First-principles data

When the CsCaInBr$_6$(11$\bar{2}$0) surface in P312, trigonal (t$_{film}$ = 14.4 Å) is calculated with GGA-PBEsol, the calculated lowest direct bandgap is 2.371 eV. We ran GFN1-xTB (tight binding) on ordered Ga$_{0.2}$Al$_{0.8}$P in I$\bar{4}$m2, tetragonal and found that its volume is 21.6 A^3/atom. In experiments on AlF3 (R-3c), the bulk modulus is 53.06 GPa (powder, 295 K, diamond-anvil X-ray diffraction). We ran r²SCAN on AlF3 in P4/mbm and found that its ∂E$_g$/∂p is 56.5 meV/GPa, its calculated slope of E$_g$ versus the natural logarithm of volume is -6.75 eV, its calculated direct band gap deformation potential ∂E$_g$,dir/∂ln V is -6.25 eV and its bulk modulus −V(∂P/∂V) is 119 GPa. When La$_4$IrAsTe$_2$ in P2/m, monoclinic is calculated with r2SCAN+rVV10, the centre of gravity of the occupied As 4s states with respect to the Fermi energy is -10.46 eV, the n(As 4p) per atom summed over filled states is 3.8, the centre of gravity of the occupied As 4p states with respect to the Fermi energy is -2.46 eV, the n(Te 5s) per atom summed over filled states is 1.6, the centre of gravity of the occupied Te 5s states with respect to the Fermi energy is -11.63 eV and the n(Te 5p) per atom summed over filled states is 4.5. We ran r2SCAN with HSE06 band edges on a Sc vacancy in calcium ferrite-type strontium scandate (4c (0.07, 0.25, 0.39)) (remark: further charges may be stable) and found that its zero-phonon energy for electron capture at a centre of charge -2 is 3.18 eV, its reorganization energy for electron capture by the q = -2 defect is 1.03 eV, its average phonon energy for electron capture in charge state -2 is 57 meV, its lower bound on the Huang–Rhys factor S for electron capture in charge state -2 is 18.1, its classical nonradiative multiphonon (NMP) barrier for electron capture in charge state -2 is 1.12 eV and its luminescence band maximum for radiative capture of an electron by the defect with charge -2 is 2.15 eV. We ran r²SCAN on Sr$_2$Zn$_2$P$_3$ in C2/m, monoclinic and found that its G-modulus is 43.2 GPa, its elastic modulus is 105 GPa, its lateral contraction ratio ν is 0.22, its D$_{calc}$ is 4.30 g/cc, its bulk modulus −V(∂P/∂V) is 61.5 GPa and its elastic anisotropy index Aᵁ is 0.14. We ran r2SCAN+rVV10 on Y2Ru in I4/mmm and found that its n(Y 4d) per atom summed over filled states is 2.0, its centre of gravity of the occupied Y 4d states with respect to the Fermi energy is -1.77 eV, its n(Ru 4d) per atom summed over filled states is 7.4 and its centre of gravity of the occupied Ru 4d states with respect to the Fermi energy is -2.02 eV. We ran SevenNet-0 (machine-learned potential) on BaGeP$_2$ in I$\bar{4}$2d, tetragonal and found that its formation energy is -0.62 eV atom⁻¹.